{"compound": "BiTeS", "space_group": "C2/m", "system": "+2.4% strain applied along the [010] axis", "method": "PET-OMAD-S (machine-learned potential)", "frequency of the lowest Γ-point optical mode (negative values denote imaginary frequencies) [cm⁻¹]": 33.91}
{"compound": "La4C2N5", "space_group": "C2/m", "method": "DFT (r2SCAN)", "plasma frequency [eV]": 2.52, "Fermi velocity vF (rms) [×10⁵ m/s]": 3.76, "ρ0λ product [×10⁻¹⁶ Ω m²]": 30.5, "smallest intraband plasma frequency [eV]": 1.46, "maximum plasma frequency [eV]": 3.24, "ρ0λ along the best axis [×10⁻¹⁶ Ω m²]": 20.4}
{"compound": "chalcopyrite BeGeN2", "system": "antimony atom occupying a germanium lattice site, chemical potentials set by the host's decomposition products", "method": "r2SCAN with HSE06 band edges", "remark": "further charges may be stable", "formation energy at the VBM for charge state +1 [eV]": 0.56, "formation energy at the VBM for charge state -1 [eV]": 8.37}
{"compound": "BaCa2Sb2", "space_group": "P-3m1", "method": "HSE06 with spin–orbit coupling", "intrinsic Seebeck coefficient at 900 K [uV/K]": -555}
{"compound": "Pd7In3", "space_group": "C2/m", "method": "DFT (r2SCAN)", "K0 [GPa]": 153}
{"compound": "CuPdS2", "space_group": "Pmna", "system": "(111) surface plane", "method": "DFT (r2SCAN)", "work function [eV]": 5.5}
{"compound": "Pd8Ga2Si", "space_group": "C2/m", "method": "DFT (r2SCAN)", "reflectivity for light of wavelength 450 nm [%]": 50, "reflectivity for light of wavelength 550 nm [%]": 57, "reflectivity for light of wavelength 633 nm [%]": 59, "reflectivity for light of wavelength 650 nm [%]": 59}
{"compound": "MgCrO4", "space_group": "C2/m", "method": "DFT (r2SCAN)", "effective mass of holes in the b direction [m_0]": 3.2, "mh* (2° from a) [m_0]": 9.7, "hole effective mass at 2° from the normal to the ab plane [m_0]": 31}
{"compound": "Ba3GaN3", "space_group": "P63/m", "method": "hybrid DFT (HSE06)", "ΔEf [eV atom⁻¹]": -0.5}
{"compound": "amorphous Ge33Te45Se22", "method": "r2SCAN+rVV10", "remark": "a learned potential made the glass", "dens. [g cm⁻³]": 5.10}
{"compound": "InS", "space_group": "P63/mmc", "system": "holes", "method": "r2SCAN with spin–orbit coupling", "Seebeck coefficient α for a doping density of 1e+18/cm³ at 900 K [uV/K]": 607, "Seebeck coefficient α for a doping density of 1e+19/cm³ at 900 K [uV/K]": 409, "Seebeck coefficient α for a doping density of 1e+20/cm³ at 900 K [uV/K]": 217}
{"compound": "Cs3B6H12Se4Br", "space_group": "P63mc", "system": "self-trapped electron", "method": "DFT (r2SCAN)", "polaron self-trapping energy [eV]": 0.77, "level position below the CBM [eV]": 3.02, "lattice deformation energy [eV]": 2.25}
{"compound": "breyite (CaSiO3)", "space_group": "P-1", "system": "Si vacancy, site 2i at 0.27 0.77 0.98", "method": "hybrid DFT (HSE06)", "remark": "further charges may be stable", "(2−/4−) level relative to the valence band maximum [eV]": 4.34, "(2−/4−) level's depth below the conduction band minimum [eV]": 2.27}
{"compound": "ordered Ba0.25Ca0.75CO3", "space_group": "R32", "method": "r2SCAN shifted to the HSE06 gap", "absorption threshold for vertical transitions at α = 1 μm⁻¹ [eV]": 7.07, "calculated E_onset − Eg [eV]": 0.35, "absorption threshold for vertical transitions at α = 10 μm⁻¹ [eV]": 8.23, "absorption coefficient at 589 nm from direct transitions [per μm]": 0.00, "η_max of an ideal 0.5 μm thick solar cell (direct transitions only) [%]": 0.0}
{"compound": "Rb2TlRuCl6", "space_group": "I4/m", "method": "r2SCAN+rVV10", "electron effective mass m* [m_0]": 2.10}
{"compound": "wurtzite BP", "space_group": "P63mc", "system": "+1.6% strain applied along the [0001] axis", "method": "rSCAN", "calculated min. direct gap [eV]": 3.011, "lab value": "BP (F-43m): smallest direct gap 4.25 eV (film, photo- and electroreflectance)"}
{"compound": "ordered BaAu3Ge0.5Si0.5", "space_group": "C2/m", "method": "DFT (r2SCAN)", "elastic stiffness constant C46 [GPa]": -11.6}
{"compound": "Ni5O6", "space_group": "C2/m", "method": "r2SCAN+U", "remark": "without LO-TO splitting", "highest optical phonon frequency at Γ [cm⁻¹]": 567}
{"compound": "Zr2Si0.75Ir0.25", "space_group": "I4/mcm", "system": "random alloy", "method": "DFT (r2SCAN)", "V/N [Å³/atom]": 20}
{"compound": "CsCuZnSe2", "space_group": "Cmme", "method": "DFT (r2SCAN)", "V/N [Å³/atom]": 28}
{"compound": "CeTa4O12", "space_group": "I4/mmm", "method": "DFT (r2SCAN)", "calculated band gap Eg [eV]": 1.4}
{"compound": "Sc2MnTeO8", "space_group": "Cmmm", "system": "spins ferromagnetic", "method": "TPSSh", "largest on-site spin moment [μ_B]": 2.854, "median optical transition energy [eV]": 7.490}
{"compound": "Nb2PdSn", "space_group": "P21/m", "method": "DFT (r2SCAN)", "ΔEf [eV atom⁻¹]": -0.3}
{"compound": "C6H24Ba2N2NiO24", "space_group": "P-1", "method": "r2SCAN+U+rVV10", "in-plane hole mass [m_0]": 10, "valence-band density-of-states effective mass [m_0]": 6.2, "300 K effective density of valence-band states NV [per cm³]": 3.9e+20, "energy offset ΔE to the next same-spin valence band [eV]": 0.30, "energy offset to the valence-band maximum of the other spin channel [eV]": 0.56}